Computed values

Calculations on FeSi-type AlPd with DFT-r2SCAN yield a net moment of 0.00 μB per atom.

With MS0, we obtain for PtMnO$_4$ (P$\bar{1}$) a net moment of 0.00 μB per atom.

Calculations on GeMoTe$_3$ (R$\bar{3}$) with rVV10 yield a net moment of 0.50 μB per atom.

Calculations on Fe7Al (Fm-3m) with DFT-r2SCAN yield a net moment of 2.34 μB per atom.

With DFT-r2SCAN, we obtain for NiPt6Cu2 (Fmmm) a net moment of 0.00 μB per atom.

With optB86b-vdW, we obtain for CuLaO$_2$ (R$\bar{3}$m) a net moment of 0.00 μB per atom.

With r²SCAN+rVV10, we obtain for RbK2MnS4 (I-42m) a net moment of 0.00 μB per atom.

Calculations on the (11-20) surface of AcCuF6 (R-3m) (3.6 Å film) with vdW-DF2 yield a net moment of 0.25 μB per atom.

With r²SCAN+U, we obtain for NpLiF$_4$ (C2/c) a net moment of 0.00 μB per atom.

With DFT-r2SCAN, we obtain for LaMn6GaGe5 (Amm2) a net moment of 0.00 μB per atom.

Calculations on B16Co7O32Zn (C2) with r²SCAN+U yield a net moment of 0.05 μB per atom.

Calculations on TiNdGe (P4/nmm) with DFT-PBEsol (remark: 4f moments left out; the magnetic order is undecided) yield a net moment of 0.03 μB per atom.

Calculations on TlCuNa$_2$F$_6$ (Fm$\bar{3}$m) with DFT-r2SCAN yield a net moment of 0.04 μB per atom.

Calculations on Sn$_5$Si (P1) with DFT-r2SCAN yield a net moment of 0.00 μB per atom.

With DFT-r2SCAN, we obtain for Ga$_6$MgLa$_2$ (P$\bar{3}$m1) a net moment of 0.00 μB per atom.

Calculations on TlBaSrCa2Cu3O9 (Pm) with DFT-r2SCAN yield a net moment of 0.00 μB per atom.

With r²SCAN+rVV10, we obtain for Pt2GaSe5F (P-3m1) a net moment of 0.00 μB per atom.

With DFT-r2SCAN, we obtain for Cu3Au-type Mn$_3$Sb a net moment of 0.79 μB per atom.

With DFT-HSE06, we obtain for Al$_6$TeO$_{12}$ (R$\bar{3}$) a net moment of 0.00 μB per atom.

Calculations on L10 PtNi (P4/mmm) with DFT-r2SCAN yield a net moment of 0.65 μB per atom. When Ni0.5Pt0.5 (alloy, Fm-3m) is measured, the saturation moment per atom is 0.22 μB (average moment per atom).

Calculations on Pt$_6$IrFe (I4/mmm) with DFT-r2SCAN yield a net moment of 0.00 μB per atom.

With DFT-HSE06, we obtain for TaCuO$_3$ (R$\bar{3}$) a net moment of 0.00 μB per atom.

With r²SCAN+U, we obtain for UTl$_3$Cl$_7$ (P1) a net moment of 0.18 μB per atom.

With DFT-r2SCAN, we obtain for Ga$_4$Eu$_3$Ge$_6$ (C2/m) a net moment of 1.61 μB per atom.